First-principles data

Formula, Symmetry, System, Theory, Result, measured
CPO-27-Cu (C8H2Cu2O6), -, -, r²SCAN+rVV10, oxygen 2p occupation number per atom 4.7; occupied O 2p band centre relative to the VBM -4.83 eV, -
orthorhombic Sc6Ni5(123) surface, "Immm, #71", spin-unpolarized, r2SCAN meta-GGA, surface energy per unit area 1.4 J/m², -
rhombohedral LaMgPt4Al2, "R-3m, #166", -, r2SCAN meta-GGA, "resistivity × MFP, worst axis 22.9 ×10⁻¹⁶ Ω m²", -
C15 ZrFe2, -, -, r2SCAN meta-GGA, volume 15 Å³ per atom, volume 14.83 Å³/atom (diffraction)
tetragonal Na2BaCrO4, "I-42m, #121", -, HSE06 hybrid DFT, magnitude of the largest Cr magnetic moment within atomic spheres 1.55 Bohr magnetons, -
orthorhombic Mg3TaRh4(011) surface, "Pmmm, #47", MgRh termination above TaRh, r2SCAN meta-GGA, E_vac − E_F 3.7 eV, -
rhombohedral BeMg3S3Se, "R3m, #160", -, PET-OMat-S (machine-learned potential), volume 22 Å³ per atom, -
orthorhombic CsPbI2Br, "Pnma, #62", r2SCAN+rVV10 optimized structure, HISS, theoretical direct gap E_g^dir 2.55 eV, -
tetragonal BaScMg2, "P4/mmm, #123", -, r2SCAN meta-GGA, volume 31 Å³ per atom, -
Cu(111) on Ga2O3(11−20) (corundum structure), -, -, r²SCAN+rVV10 with HSE06 band edges, E_c − E_F at the interface 0.805 eV, "Cu on Ga2O3 (β): Schottky barrier for electrons 1.13 eV (n-type, doping 5-8E18 per cm3, e-beam evaporated contact, ideality factor 1.53, I-V)"
Ba2ScAg3Bi4, P-4m2, -, r²SCAN+rVV10, Sc quadrupolar coupling magnitude 0.361 MHz; highest ν_NQR(Sc) 0.077 MHz, -
monoclinic Sc2Pd3Au4, "C2/m, #12", -, r2SCAN meta-GGA, "scandium 3d occupation number per atom 1.8; scandium 3d band centre (filled states only, Fermi level at zero) -2.82 eV; palladium 4d occupation number per atom 9.4; palladium 4d band centre (filled states only, Fermi level at zero) -2.78 eV; gold 5d occupation number per atom 9.7; gold 5d band centre (filled states only, Fermi level at zero) -4.78 eV", -
monoclinic KSr2AcTe4, "P2/m, #10", -, r²SCAN+rVV10 shifted to the HSE06 gap, n_∞ 2.38; ion-clamped dielectric constant 5.66; index of refraction at 589 nm 2.60; birefringence in the long-wavelength limit 0.068; double refraction for 589 nm light 0.101; direct-transition absorption onset at α = 1 × 10⁴ cm⁻¹ 2.79 eV, -
monoclinic CoTi2S4(100) surface, "C2/m, #12", half a layer of Co termination above 2 S, r2SCAN meta-GGA, change in distance of the outermost Co atoms from the slab midplane on relaxation -0.45 Å, -
YSc2RhAl3Si2, Amm2, -, r2SCAN meta-GGA, volume 18 Å³ per atom, -
monoclinic Y2PdSn3, "Cm, #8", -, r2SCAN meta-GGA, principal EFG component V_zz at the Pd site 3.32 ×10²¹ V/m²; palladium electric field gradient (EFG) asymmetry parameter 0.01; Pd quadrupolar coupling magnitude 53.0 MHz; highest ν_NQR(Pd) 15.9 MHz, -
monoclinic BaWF6, "C2/m, #12", -, r²SCAN+U, barium 5p occupation number per atom 6.0; occupied Ba 5p band centre relative to the VBM -12.25 eV; tungsten 5d occupation number per atom 3.3; occupied W 5d band centre relative to the VBM -4.12 eV; fluorine 2p occupation number per atom 5.6; occupied F 2p band centre relative to the VBM -5.04 eV, -
Ba2MgB6O12, R-3, -, r2SCAN meta-GGA, average self-force constant of Ba 98 N/m; average self-force constant of Mg 140 N/m; average self-force constant of B 655 N/m; average self-force constant of O 397 N/m, -
monoclinic CaCo(SO4)2, "C2/m, #12", -, r²SCAN+U shifted to the HSE06 gap, "direct-transition absorption onset at α = 1 × 10⁴ cm⁻¹ 5.50 eV; theoretical blueshift of the absorption onset from the bandgap 0.47 eV; linear absorption coefficient (direct transitions, 589 nm) 0.00 per μm; ideal solar cell efficiency for a 0.5 μm thick absorber with direct absorption only 0.0 %", -
ZnInVCl6, C2, -, HSE06 hybrid DFT, magnitude of the largest V magnetic moment within atomic spheres 1.75 Bohr magnetons, -
NiRhAl2, P3m1, -, HSE06 hybrid DFT, volume 14 Å³ per atom, -
cubic CoIr7, "Fm-3m, #225", -, r2SCAN meta-GGA, bulk elastic modulus 349 GPa, -
orthorhombic YBO3, "Cmcm, #63", -, HSE06 hybrid DFT, theoretical direct gap E_g^dir 7.12 eV; theoretical energy gap including spin-orbit interaction 7.08 eV, -
trigonal BaMgO2, "P3121, #152", -, an optimally tuned hybrid with spin-orbit coupling, theoretical VBM–CBM gap 5.7 eV, -